{"compound": "double perovskite Ba2MnWO6", "experiment": "highest zone-centre phonon = 810 cm⁻¹ (powder, Raman)", "method": "PBEsol+U", "remark": "without LO-TO splitting", "maximum zone-center phonon frequency (no LO-TO splitting) [1/cm]": 814}
{"compound": "orthorhombic AlSb3O6", "space_group": "Cmc2_1, no. 36", "method": "r2SCANh", "remark": "without LO-TO splitting", "maximum zone-center phonon frequency (no LO-TO splitting) [1/cm]": 823}
{"compound": "orthorhombic InAl5", "space_group": "Pmmm, no. 47", "method": "DFT-r2SCAN", "remark": "doubtful; without LO-TO splitting", "maximum zone-center phonon frequency (no LO-TO splitting) [1/cm]": 316}
{"compound": "orthorhombic Y2AlSi2", "space_group": "Immm, no. 71", "system": "+1% biaxial strain parallel to (001), zero out-of-plane strain", "method": "DFT-HSE06", "remark": "without LO-TO splitting", "maximum zone-center phonon frequency (no LO-TO splitting) [1/cm]": 362}
{"compound": "YBCO (Ba2YCu3O7)", "method": "LAK", "remark": "without LO-TO splitting", "maximum zone-center phonon frequency (no LO-TO splitting) [1/cm]": 567}
{"compound": "rock-salt HgS", "space_group": "Fm-3m", "experiment": "HgS (cinnabar, P3121): highest zone-centre phonon = 347.6 cm⁻¹ (powder, Raman spectroscopy)", "method": "r2SCAN+rVV10", "remark": "without LO-TO splitting", "maximum zone-center phonon frequency (no LO-TO splitting) [1/cm]": 139}
{"compound": "CsGdZnTe3", "space_group": "Cmcm", "method": "r2SCAN+rVV10", "remark": "without LO-TO splitting", "maximum zone-center phonon frequency (no LO-TO splitting) [1/cm]": 188}
{"compound": "monoclinic Hf2O(AsO4)2", "space_group": "C2/m, no. 12", "method": "DFT-r2SCAN", "remark": "without LO-TO splitting", "maximum zone-center phonon frequency (no LO-TO splitting) [1/cm]": 988}
{"compound": "tetragonal Y3FeZn2", "space_group": "P4/mmm, no. 123", "method": "PET-OMat-S (machine-learned potential)", "remark": "without LO-TO splitting", "maximum zone-center phonon frequency (no LO-TO splitting) [1/cm]": 164}
{"compound": "tetragonal AgCu2PTe4", "space_group": "I-42m, no. 121", "method": "DFT-PBEsol", "remark": "without LO-TO splitting", "maximum zone-center phonon frequency (no LO-TO splitting) [1/cm]": 299}
{"compound": "tetragonal Ti2WIn", "space_group": "P4/mmm, no. 123", "system": "+2% [110] uniaxial strain", "method": "PET-OMat-S (machine-learned potential)", "remark": "without LO-TO splitting", "maximum zone-center phonon frequency (no LO-TO splitting) [1/cm]": 284}
{"compound": "monoclinic Na2TeBr4I2", "space_group": "C2/m, no. 12", "method": "DFT-r2SCAN", "remark": "without LO-TO splitting", "maximum zone-center phonon frequency (no LO-TO splitting) [1/cm]": 184}
{"compound": "tetragonal Ti3Nb2Au", "space_group": "P4/mmm, no. 123", "method": "PET-MAD-S 1.6 (machine-learned potential)", "remark": "without LO-TO splitting", "maximum zone-center phonon frequency (no LO-TO splitting) [1/cm]": 268}
{"compound": "cubic ordered Ba0.5Sr0.5Ga2", "space_group": "F-43m, no. 216", "method": "DFT-HSE06", "remark": "without LO-TO splitting", "maximum zone-center phonon frequency (no LO-TO splitting) [1/cm]": 165}
{"compound": "Nb4S7Se", "space_group": "Cm", "method": "rVV10", "remark": "without LO-TO splitting", "maximum zone-center phonon frequency (no LO-TO splitting) [1/cm]": 370}
{"compound": "cubic AlVO4", "space_group": "F-43m, no. 216", "system": "P = 6 GPa", "method": "DFT-PBEsol", "remark": "without LO-TO splitting", "maximum zone-center phonon frequency (no LO-TO splitting) [1/cm]": 1118}